{"formula": "SrMgTiO4", "sg": "Aem2", "xc": "r²SCAN", "volume per atom [Å³/atom]": 12}
{"formula": "LuRhAl5", "sg": "P4/mmm", "xc": "PBE", "volume per atom [Å³/atom]": 18}
{"formula": "KBiF6", "sg": "P312", "xc": "PBE0", "volume per atom [Å³/atom]": 21, "experiment": "KBiF6 (P-4c2): volume = 17.33 Å³/atom (diffraction)"}
{"formula": "Tl4AgInTe4", "sg": "I222", "xc": "PBEsol", "volume per atom [Å³/atom]": 34}
{"formula": "K8Cu3O8", "sg": "P-1", "xc": "r²SCAN", "volume per atom [Å³/atom]": 16}
{"formula": "MnCoB2", "sg": "P21/m", "xc": "r²SCAN", "volume per atom [Å³/atom]": 8}
{"formula": "Ba2ZnF6", "sg": "I4/m", "xc": "HSE06", "volume per atom [Å³/atom]": 16}
{"formula": "Cs4O", "sg": "I-43m", "xc": "r²SCAN", "volume per atom [Å³/atom]": 84}
{"formula": "rock-salt RbF", "sg": "Fm-3m", "case": "at 1 GPa", "xc": "PBEsol", "volume per atom [Å³/atom]": 21, "experiment": "RbF (Fm-3m) at ambient pressure: volume = 22.43 Å³/atom (diffraction)"}
{"formula": "matlockite-type BaFBr", "sg": "P4/nmm", "xc": "PBE", "volume per atom [Å³/atom]": 26, "experiment": "volume = 25.20 Å³/atom (diffraction)"}
{"formula": "CsNO2", "sg": "P21/c", "xc": "r2SCAN+rVV10", "volume per atom [Å³/atom]": 19}
{"formula": "L12 HfAl3", "xc": "r²SCAN", "volume per atom [Å³/atom]": 17}
{"formula": "Be3Al2Si6O18", "sg": "P6/mcc", "xc": "PBEsol", "volume per atom [Å³/atom]": 12, "experiment": "volume = 11.63 Å³/atom (diffraction)"}
{"formula": "MgHg3Te4", "sg": "P-43m", "xc": "r2SCAN+rVV10", "volume per atom [Å³/atom]": 34}
{"formula": "LaMgGa", "sg": "P-62m", "xc": "r²SCAN", "volume per atom [Å³/atom]": 26, "experiment": "volume = 25.56 Å³/atom (diffraction)"}
{"formula": "In2GaN3", "sg": "I4/mmm", "xc": "r²SCAN", "volume per atom [Å³/atom]": 12}